Task: estimate the HSE06 result for Na2Ba4Tc2O11 (sodium barium technetium oxide) [Amm2, orthorhombic].
Answer: size of the largest magnetic moment inside any technetium atomic sphere 0.51 μ_B

Task: estimate the HSE06 result for NaMnI3 (sodium manganese iodide) [P21/m, monoclinic].
Answer: size of the largest magnetic moment inside any manganese atomic sphere 4.61 μ_B

Q: What does HSE06 give for Cs3SrMn2Br9 (cesium strontium manganese bromide) [P-3m1, trigonal]?
A: The size of the largest magnetic moment inside any manganese atomic sphere is 4.54 μ_B.

Q: What does HSE06 give for Ni3Sb(PO4)4 [Pm]?
A: The size of the largest magnetic moment inside any nickel atomic sphere is 1.72 μ_B and the size of the largest magnetic moment inside any oxygen atomic sphere is 0.18 μ_B.

Task: estimate the HSE06 result for CuNi2Se4 [Fd-3m].
Answer: size of the largest magnetic moment inside any nickel atomic sphere 1.00 μ_B, size of the largest magnetic moment inside any selenium atomic sphere 0.14 μ_B and size of the largest magnetic moment inside any copper atomic sphere 0.13 μ_B

Task: estimate the HSE06 result for Ni6Zn2C (nickel zinc carbide) [P4/mmm, tetragonal].
Answer: size of the largest magnetic moment inside any nickel atomic sphere 0.68 μ_B

Q: What does HSE06 give for Na3CoF7 [Cm]?
A: The size of the largest magnetic moment inside any cobalt atomic sphere is 0.91 μ_B.

Task: estimate the HSE06 result for Ba2Nb3WO12 [R-3m].
Answer: size of the largest magnetic moment inside any tungsten atomic sphere 0.44 μ_B

Task: estimate the HSE06 result for BaSr7Mo8O24 [P2].
Answer: size of the largest magnetic moment inside any molybdenum atomic sphere 0.97 μ_B

Task: estimate the HSE06 result for CuTi4Se8 (copper titanium selenide) [F-43m, cubic].
Answer: size of the largest magnetic moment inside any titanium atomic sphere 0.23 μ_B

Task: estimate the HSE06 result for Co9S8 [Fm-3m].
Answer: size of the largest magnetic moment inside any cobalt atomic sphere 1.46 μ_B

When BiCrO3 (C2/c) is measured, the ordered moment is 2.55 μB (for Cr, by neutron diffraction).
Task: estimate the HSE06 result for bismuth chromite (BiCrO3) [R-3c, rhombohedral].
Answer: size of the largest magnetic moment inside any chromium atomic sphere 2.42 μ_B

Q: What does HSE06 give for RuIrF6 (ruthenium iridium fluoride) [R-3, rhombohedral]?
A: The size of the largest magnetic moment inside any ruthenium atomic sphere is 0.66 μ_B.

Task: estimate the HSE06 result for PtRhO4 (platinum rhodium oxide) [I41md, tetragonal].
Answer: size of the largest magnetic moment inside any rhodium atomic sphere 0.45 μ_B and size of the largest magnetic moment inside any oxygen atomic sphere 0.16 μ_B

Q: What does HSE06 give for SrPb2MnCl8 (strontium lead manganese chloride) [P2/m, monoclinic]?
A: The size of the largest magnetic moment inside any manganese atomic sphere is 4.51 μ_B.

Task: estimate the HSE06 result for Tm2V2O7 (thulium vanadium oxide) [Fd-3m, cubic] (remark: 4f moments left out).
Answer: size of the largest magnetic moment inside any vanadium atomic sphere 0.82 μ_B